First-principles data

formula & symmetry & system & functional & remark & result & experiment \\
\hline
V4Mo5 & C2/m & - & r2SCAN meta-GGA & - & C$_{11}$ 316 GPa; C$_{12}$ 219 GPa; C$_{13}$ 173 GPa; C$_{22}$ 356 GPa; C$_{23}$ 154 GPa; C$_{33}$ 394 GPa & - \\
P2$_1$/m Ta$_2$Se$_3$(10$\bar{1}$)/Cmcm indium vanadate (001) & - & - & r²SCAN+rVV10 & - & closest atomic contact across the interface 1.97 Å; interfacial dipole -0.529 eV & - \\
glassy Si$_{0.76}$Al$_{0.24}$O$_{0.63}$N$_{0.83}$ & - & - & r²SCAN+rVV10 & a learned potential made the glass & ε$_∞$ 3.36; static relative permittivity 7.35 & - \\
TaVMn$_2$Fe$_2$Ge$_2$ & P$\bar{4}$m2, No. 115 & - & r2SCAN meta-GGA & - & crystal density 9.05 g cm⁻³ & - \\
CuTaO3 & R-3c & - & r²SCANh & - & calculated E$_g$^dir 1.76 eV; calculated E$_g$^SOC 1.67 eV; crystal density 8.87 g cm⁻³; energy above the lowest-energy combination of other phases 77 meV atom⁻¹ & band gap 2.23 eV (powder, diffuse reflectance) \\
BaNiCu2 & R-3m & - & r2SCAN meta-GGA & - & formation energy 0.01 eV per atom & - \\
chalcopyrite CdSiAs$_2$ & - & - & r2SCAN meta-GGA & - & As quadrupolar coupling magnitude 100 MHz; max. NQR freq. (As) 55.1 MHz & - \\
intermetallic AgCu & P6$_3$/mmc, No. 194 & on the lattice of SnCu & DFT-LDA & without LO-TO splitting & highest phonon wavenumber at q = 0 (without LO–TO splitting) 217 cm-1 & - \\
vanadium ruthenium boride VRuB & P$\bar{6}$2m, No. 189 & - & r2SCAN meta-GGA & - & bulk modulus B$_0$ 295 GPa & - \\
NiV2O6 & C2/m & - & GGA-PBEsol & - & frequency of the lowest Γ-point optical mode (negative values denote imaginary frequencies) 82.51 cm-1 & - \\
intermetallic NbNiIrGa & I$\bar{4}$m2, No. 119 & - & r2SCAN meta-GGA & - & total DOS at the Fermi energy calculated with SOC 0.13 per eV per atom & - \\
intermetallic Rh$_2$Pt & Immm, No. 71 & - & r2SCAN meta-GGA & - & lightness (L*) 92; CIELAB red-green coordinate a* 0.00; b* value 3; CIELAB chroma 3 & - \\
niobium silicide Nb$_2$Si & I4/mcm, No. 140 & - & linear response in r²SCAN & - & electron-phonon coupling constant 0.40 & - \\
Mo$_2$Si$_3$C$_5$ & R3m, No. 160 & -0.5% uniaxial strain along [0001] & SevenNet-l3i5 (machine-learned potential) & - & frequency of the lowest Γ-point optical mode (negative values denote imaginary frequencies) 60.42 cm-1 & - \\
indium tin niobium sulfide InSnNb$_2$S$_4$ & P3m1, No. 156 & - & r²SCAN+rVV10 & - & atomic volume 20.8 A^3/atom & - \\
intermetallic CaZnIn (10$\bar{1}$0) & P$\bar{6}$2m, No. 189 & 12.6 Å film & r²SCAN+rVV10 & - & DOS near E$_F$ (about ±0.2 eV) 0.483 states/eV per atom & - \\